Within DFT (r2SCAN), Al₆NbZr (space group P4/mmm, No. 123) is found to have a quadrupole coupling size (Nb) of 70.8 MHz and a highest NQR line (Nb) of 11.8 MHz.
When FeSiO3 (Pbca) is measured, the volume is 10.94 Å³/atom (diffraction). FeSiO3 (space group C2/c) was studied in r2SCAN+U, where its volume equals 11.2 Å³/atom.
Within DFT (r2SCAN), Ag₂GaSnSr (space group I4mm, No. 107) is found to have an interband ε2 (3 eV) of 10 and an interband ε2 (5 eV) of 5.7.
Within r2SCAN with HSE06 band edges, Li on Cd's site in CdZnS2 (space group Pna21) (in the growth that favours it most) is found to have a formation energy with Fermi level in mid gap of 0.12 eV.
CoPd₂Sc₃ (space group P4/mmm, No. 123) was studied in hybrid DFT (HSE06), where its lowest optical phonon at the zone centre (negative if imaginary) equals 90.22 cm⁻¹.
In the lab, Pu3Si2 (tetragonal, P4/mbm) shows a density of 11.33 g/cm³. Within DFT (r2SCAN), Pu₃Si₂ (space group P2₁/c, No. 14) is found to have a density of 11.1 g/cm³.
Within DFT (r2SCAN), Au₄Cu₄Ge (space group I4/mmm, No. 139) is found to have an electrons per atom (filled shells, Cu 3d) of 9.8, a band centre from the Fermi level (filled shells, Cu 3d) of -2.59 eV, an electrons per atom (filled shells, Au 5d) of 9.7, a band centre from the Fermi level (filled shells, Au 5d) of -4.92 eV, an electrons per atom (filled shells, Ge 4s) of 1.7 and a band centre from the Fermi level (filled shells, Ge 4s) of -8.48 eV.
Pnma TiSi(001)/P4̄2₁m BaSe₃(100) was studied in r2SCAN+rVV10 with HSE06 band edges (remark: this method failed a lab check: a barrier's change between two metals on one substrate), where its electron barrier equals 0.68 eV and its hole barrier equals 1.18 eV.
Within DFT (r2SCAN), FrF2 (space group I4/mmm) is found to have a sizes of spin moments (with spin-orbit coupling, F) of 0.47 μB.
Within DFT (r2SCAN), Mg₅MoRh₆ (space group Immm, No. 71) is found to have an interband ε2 (3 eV) of 16 and an interband ε2 (5 eV) of 6.4.
Within r2SCAN+U, NiNpO₆Ra₂ (space group Fm3̄m, No. 225) is found to have an energy above hull of 0.0 meV/atom, a density of 9.38 g/cm³ and a formation energy with spin-orbit coupling of -2.903 eV/atom.
ZnScMoS4 (space group Imma) was studied in DFT (r2SCAN), where its shear modulus equals 35 GPa and its Young's modulus equals 92 GPa.